Calculated properties

formula; space group; system; functional; remark; theoretical band gap [eV]; lab value
cadmium tin arsenide (CdSnAs₂); P-4m2; (001) biaxial strain, ε = +2.4%; Hartree-Fock; -; 4.8; unstrained CdSnAs2 (chalcopyrite, I-42d): band gap = 0.26 eV
HfTiNi3CuGa2; P3m1; 1 + 1 superlattice; DFT-LDA; -; 0.0; -
indium aluminum phosphide (InAlP₂); Pmm2; -; DD-RSH-CAM; -; 2.2; In0.5Al0.5P (zincblende random alloy, F-43m): smallest direct gap = 2.6 eV (film, low-temperature optical absorption)
C1 Ca2 Cl2 N2; C2/m; -; r²SCANh; -; 5.8; -
manganese aluminum gallium germanide (Mn₂AlGaGe₂); Imma; ferromagnetic (110) planes stacked antiferromagnetically; DFT (r2SCAN); -; 0.0; -
C12H12Cl4AuN2; P-1; at 1.5 GPa; DFT-LDA; -; 0.0; -
Mg2 O4 Si1; P-3m1; (0001) biaxial strain, ε = +1.5%; DFT (PBEsol); -; 4.6; unstrained Mg2 O4 Si1 (forsterite, Pnma): band gap = 8.4 eV (single crystal)
Cd2(BO3)(OH)·H2O; P1; -; hybrid DFT (HSE06); -; 3.6; -
lanthanum bismuth oxide (La₃BiO₆); R-3; -; hybrid DFT (HSE06); -; 3.9; -
barium lithium hafnium sulfide (Ba₂Li₂HfS₅); C2/m; -; hybrid DFT (HSE06); -; 2.1; -
barium strontium oxide (Ba₃SrO₄); Cmmm; -; hybrid DFT (HSE06); -; 3.4; -
Ag1 O5 P1 Ti1; C2/c; -; hybrid DFT (HSE06); -; 3.1; -
magnesium scandium aluminum selenide (MgScAlSe₄); P4₁22; -; hybrid DFT (HSE06); -; 1.5; -
thallium scandium protactinium telluride (Tl₂ScPaTe₄); P2/m; -; hybrid DFT (HSE06); -; 0.0; -
Fe1 P1 S1; P2/m; -; hybrid DFT (HSE06); -; 0.0; Fe1 P1 S1 (arsenopyrite type, P21/c): band gap = 0.25 eV (ceramic, thermal gap, from resistivity above 500 K, resistivity vs temperature)
erbium cobalt gallium sulfide (Er₃CoGaS₇); P6₃; -; hybrid DFT (HSE06); 4f levels left out; 1.8; -